| Compound | Symmetry | System | Theory | Remark | Theoretical bandgap [eV] | experiment |
|---|---|---|---|---|---|---|
| CdCu2GeSe2S2 | No. 42 | - | HSE06 hybrid DFT | - | 1.2 | - |
| ScZnCuTl2Te4 | No. 160 | - | HSE06 hybrid DFT | - | 0.8 | - |
| PdTa5 | No. 65 | (0 1 0) facet, 6.7 Å thick film | DFT (PBEsol) | - | 0.0 | - |
| TiHfCr | Imma | - | PBEsol+DMFT | - | 0.0 | - |
| TiZr3S8 | No. 166 | at 8 GPa | HSE06+D3(BJ) | - | 0.3 | - |
| SnAu5 | No. 5 | - | HSE06 hybrid DFT | - | 0.0 | SnAu5 (R32): band gap = 0 eV (a metal, no gap) |
| kesterite-type ZnCu2GeS4 | - | - | r2SCAN meta-GGA | - | 1.0 | band gap = 2.25 eV (single crystal, spectroscopic ellipsometry at room temperature) |
| ScPd8Bi2 | Immm | - | r2SCAN meta-GGA | - | 0.0 | - |
| Ba2SnPbO6 | P4/mmm | 2 + 2 superlattice | HISS | doubtful | 1.1 | - |
| FeNb2 | No. 164 | lattice fixed to that of Nb2Ru | r2SCAN meta-GGA | - | 0.0 | - |
| VTa3Sr4O12 | No. 229 | - | HSE06 hybrid DFT | - | 0.0 | - |
| NbBaO3 | No. 195 | - | r2SCAN meta-GGA | - | 0.0 | - |
| CaIr2P2 | P3221 | - | HSE06 hybrid DFT | - | 0.7 | - |
| Zn2Cu3Sr | No. 63 | - | r2SCAN meta-GGA | - | 0.0 | - |
| Si7C | No. 215 | - | HSE06 hybrid DFT | - | 0.2 | - |
| Li2SrUF8 | I-4 | - | HSE06 hybrid DFT | - | 3.4 | - |